Computed values

## yttrium scandium nitride (Y5ScN6) (C2/m)
DFT (r2SCAN) results
constant-volume heat capacity at 50 K: 29 J/(mol K)
constant-volume heat capacity at 100 K: 103 J/(mol K)
constant-volume heat capacity at 200 K: 203 J/(mol K)
constant-volume heat capacity at 298 K: 246 J/(mol K)
constant-volume heat capacity at 600 K: 284 J/(mol K)
constant-volume heat capacity at 1000 K: 294 J/(mol K)

## nickel gold nitride (Ni3AuN) (Pm-3m)
DFT (r2SCAN) results
energy above the convex hull: 0.0 meV per atom
cohesive energy E_c: 4.48 eV/atom
total DOS at the Fermi energy: 0.77 per eV per atom
unrenormalized Sommerfeld coefficient γ_0: 9.05 mJ/(mol K²)
density ρ: 11.71 g/cc
DFT+SOC formation energy: -0.051 eV/atom

## B11 TiAu (P4/nmm), +3.38% shear strain between [110] and [001]
PBEsol+DMFT results
γ: 2.978 mJ/(mol K²)

## zircon-type LuVO4, element: V
r²SCAN+U, harmonic results
upper limit over lower limit of the lowest-frequency gap in the r2SCAN+U phonon spectrum (set to 1 without a gap): 1.52
phonon zero-point energy E_ZP from r2SCAN with a Hubbard U correction: 71.7 meV per atom
S_vib (298 K, r2SCAN+U): 121.8 J/(mol K)
centroid of the V partial vibrational DOS (r2SCAN+U): 434 cm⁻¹
mean force constant of the vanadium sublattice at the r²SCAN+U level: 818 N/m
single-axis r.m.s. atomic displacement √⟨u²⟩ of V at T = 0 K (r2SCAN with Hubbard U): 0.0359 Å

## PdCoIn2 intermetallic (Fm-3m)
PBEsol+DMFT results
γ: 22.152 mJ/(mol K²)

## La6SbO12 (R-3)
DFT (r2SCAN) results
energy above the convex hull: 49 meV per atom
cohesive energy E_c: 6.41 eV/atom
total DOS at the Fermi energy: 0.58 per eV per atom
unrenormalized Sommerfeld coefficient γ_0: 25.8 mJ/(mol K²)
density ρ: 6.20 g/cc
DFT+SOC formation energy: -3.244 eV/atom

## Y5As4Se (Immm)
DFT (r2SCAN) results
energy above the convex hull: 3 meV per atom
cohesive energy E_c: 5.37 eV/atom
total DOS at the Fermi energy: 0.19 per eV per atom
unrenormalized Sommerfeld coefficient γ_0: 4.4 mJ/(mol K²)
density ρ: 5.57 g/cc

## Y7Rh6Sn23 intermetallic (P-3m1)
DFT (r2SCAN) results
energy above the convex hull: 0.0 meV per atom
cohesive energy E_c: 4.40 eV/atom
total DOS at the Fermi energy: 0.20 per eV per atom
unrenormalized Sommerfeld coefficient γ_0: 16.9 mJ/(mol K²)
density ρ: 7.88 g/cc
DFT+SOC formation energy: -0.611 eV/atom

## molybdenum nickel arsenide (MoNi3As3) (Pmm2)
PET-MAD, harmonic, on a structure that the potential relaxed and DFT didn't results
MLIP ratio of the top to the bottom of the first phonon gap (1 if gapless): 1
MLIP zero-point energy E_ZPE: 33.8 meV per atom
harmonic lattice entropy at 298 K from ML force field phonons: 216.3 J/(mol K)

## Mn2Fe5Co3 intermetallic (P2/m)
PBEsol+DMFT results
γ: 80.24 mJ/(mol K²)

## Nb3CuAu2Zn6 intermetallic (Cmmm)
PBEsol+DMFT results
γ: 12.35 mJ/(mol K²)

## Hf6Pd7Al16 intermetallic (Fm-3m)
DFT (r2SCAN) results
equilibrium volume at 300 K: 16.26 Å^3/atom
density at 300 K: 7.91 g/cc
B_static: 143 GPa
bulk modulus (0 K): 140 GPa
bulk modulus (300 K): 137 GPa
heat capacity at constant pressure (T = 300 K): 670 J/(mol K)

## Sc4SiTe (C2/c)
DFT (r2SCAN) results
energy above the convex hull: 120 meV per atom
cohesive energy E_c: 4.56 eV/atom
total DOS at the Fermi energy: 0.54 per eV per atom
unrenormalized Sommerfeld coefficient γ_0: 7.56 mJ/(mol K²)
density ρ: 4.29 g/cc
DFT+SOC formation energy: -0.711 eV/atom

## Ag3Te2 (P-421m)
r²SCAN+rVV10, harmonic, at constant volume results
C_v (r2SCAN, harmonic, T = 298 K): 122.5 J/(mol K)

## CaSn4Te5 (Immm)
r²SCAN+rVV10 results
constant-volume heat capacity at 50 K: 155 J/(mol K)
constant-volume heat capacity at 100 K: 217 J/(mol K)
constant-volume heat capacity at 200 K: 240 J/(mol K)
constant-volume heat capacity at 298 K: 245 J/(mol K)
constant-volume heat capacity at 600 K: 248 J/(mol K)
constant-volume heat capacity at 1000 K: 249 J/(mol K)

## barium rhodium germanide (BaRh2Ge2) (P2_1/c)
DFT (r2SCAN) results
energy above the convex hull: 16 meV per atom
cohesive energy E_c: 4.94 eV/atom
total DOS at the Fermi energy: 0.35 per eV per atom
unrenormalized Sommerfeld coefficient γ_0: 4.10 mJ/(mol K²)
density ρ: 7.44 g/cc

## magnesium cadmium oxide (MgCd2O3) (Cmc2_1)
DFT (r2SCAN) results
constant-volume heat capacity at 50 K: 30.6 J/(mol K)
constant-volume heat capacity at 100 K: 57.0 J/(mol K)
constant-volume heat capacity at 200 K: 99.0 J/(mol K)
constant-volume heat capacity at 298 K: 121.2 J/(mol K)
constant-volume heat capacity at 600 K: 141.6 J/(mol K)
constant-volume heat capacity at 1000 K: 146.4 J/(mol K)

## ruthenium gallium phosphide (Ru2GaP) (P4/mmm)
PBEsol+DMFT results
γ: 2.136 mJ/(mol K²)

## Zr2MnIr intermetallic (P4/mmm)
DFT (r2SCAN) results
energy above the convex hull: 131 meV per atom
cohesive energy E_c: 5.92 eV/atom
total DOS at the Fermi energy: 0.64 per eV per atom
unrenormalized Sommerfeld coefficient γ_0: 6.04 mJ/(mol K²)
density ρ: 9.83 g/cc
DFT+SOC formation energy: -0.479 eV/atom

## NbMn4Pt15 intermetallic (P4/mmm)
DFT (r2SCAN) results
energy above the convex hull: 3 meV per atom
cohesive energy E_c: 5.79 eV/atom
total DOS at the Fermi energy: 0.65 per eV per atom
unrenormalized Sommerfeld coefficient γ_0: 30.6 mJ/(mol K²)
density ρ: 17.81 g/cc
DFT+SOC formation energy: -0.544 eV/atom

## Ba5Ca intermetallic (C2/m)
DFT (r2SCAN) results
cohesive energy E_c: 2.05 eV/atom
total DOS at the Fermi energy: 0.69 per eV per atom
unrenormalized Sommerfeld coefficient γ_0: 9.78 mJ/(mol K²)
density ρ: 3.18 g/cc

## palladium sulfide (Pd3S2) (R32)
DFT (r2SCAN) results
energy above the convex hull: 114 meV per atom
cohesive energy E_c: 3.92 eV/atom
total DOS at the Fermi energy: 0.36 per eV per atom
unrenormalized Sommerfeld coefficient γ_0: 4.25 mJ/(mol K²)
density ρ: 7.41 g/cc

## Ni2AgSn4 (R-3m)
PBEsol+DMFT results
γ: 6.839 mJ/(mol K²)

## glassy germanium-arsenic-tellurium-selenium (34 at.% Ge, 30 at.% As, 22 at.% Te and 14 at.% Se)
r²SCAN+rVV10 results
remark: a learned potential made the glass
phonon entropy at 300 K: 4.92 k_B per atom
zero-point energy (ZPE): 25.7 meV per atom

## CrSbSe3 (Pnma)
r²SCAN+rVV10 results
S_vib at 50 K: 24.0 J/(mol K)
S_vib at 100 K: 67.0 J/(mol K)
S_vib at 200 K: 136.0 J/(mol K)
S_vib at 298 K: 181.5 J/(mol K)
S_vib at 600 K: 266.5 J/(mol K)
S_vib at 1000 K: 329.5 J/(mol K)

## L21 Co2MnGa
r²SCAN, quasi-harmonic to first order, at constant pressure, with the electrons' part, if any results
constant-pressure heat capacity C_p at 300 K computed with the r2SCAN functional: 95.6 J/(mol K)

## zirconium manganese antimonide (ZrMnSb) (Pnma)
DFT (r2SCAN) results
energy above the convex hull: 14 meV per atom
cohesive energy E_c: 4.35 eV/atom
total DOS at the Fermi energy: 0.52 per eV per atom
unrenormalized Sommerfeld coefficient γ_0: 3.63 mJ/(mol K²)
density ρ: 7.51 g/cc
DFT+SOC formation energy: -0.527 eV/atom

## Ti6CP2 (C2/m)
DFT (r2SCAN) results
energy above the convex hull: 22 meV per atom
cohesive energy E_c: 5.75 eV/atom
total DOS at the Fermi energy: 0.70 per eV per atom
unrenormalized Sommerfeld coefficient γ_0: 14.76 mJ/(mol K²)
density ρ: 4.73 g/cc

## nickel selenide (NiSe2) (P-3m1), +2.4% biaxial strain in the (0001) plane
PBEsol+DMFT results
γ: 3.792 mJ/(mol K²)
lab value: unstrained NiSe2 (Pa-3): Sommerfeld coefficient 8.49 mJ/(mol K²) (by heat capacity)

## molybdenum aluminum oxide (MoAlO4) (Cmmm)
PBEsol+DMFT results
γ: 4.950 mJ/(mol K²)

## Sr2MgAu3Al4 intermetallic (P-4m2)
DFT (r2SCAN) results
energy above the convex hull: 47 meV per atom
cohesive energy E_c: 3.56 eV/atom
total DOS at the Fermi energy: 0.45 per eV per atom
unrenormalized Sommerfeld coefficient γ_0: 10.5 mJ/(mol K²)
density ρ: 6.85 g/cc
DFT+SOC formation energy: -0.596 eV/atom

## ordered CuIn0.5Ga0.5Se2 (I-4)
PET-OMAD-S (machine-learned potential) results
min. optical phonon freq. at Γ (imag. as negative): 55.00 cm⁻¹
average linear thermal expansion coefficient at 300 K: 7.277 10⁻⁶/K
heat-capacity-weighted average of the mode Grüneisen parameters at 300 K: 0.793
constant-pressure heat capacity at 300 K: 95.68 J/(mol K)
standard entropy at 298.15 K: 154.04 J/(mol K)